Simulation summary

Within an estimate of Ce³⁺'s light (PBEsol ΔSCF and a learned potential's force constants), cubic SrF2 [Fm-3m] is found to have an estimated Stokes shift of Ce³⁺ of 0.09 eV and an estimated width of each of Ce³⁺'s two emission bands at 300 K of 123 meV.

Within DFT-HSE06, wurtzite CdO (uniaxial [11-20] strain of +2%) is found to have a calculated smallest direct gap of 1.106 eV. In experiments on CdO (Fm-3m), the smallest direct gap is 2.26 eV (polycrystal, optical, degenerate n-type, annealed at 900 C, Burstein shifted, photocurrent spectroscopy).

Y2FeC4 [Ibam, #72] was studied in DFT-r2SCAN, where its electrons per atom (filled shells, Y 4d) equals 1.8, its band centre from the Fermi level (filled shells, Y 4d) equals -3.69 eV, its electrons per atom (filled shells, Fe 3d) equals 6.8, its band centre from the Fermi level (filled shells, Fe 3d) equals -2.10 eV, its electrons per atom (filled shells, C 2p) equals 3.2 and its band centre from the Fermi level (filled shells, C 2p) equals -4.74 eV.

Within vdW-DF3-opt2, Na4Bi3 [Immm] is found to have a net moment of 0.00 μB/atom.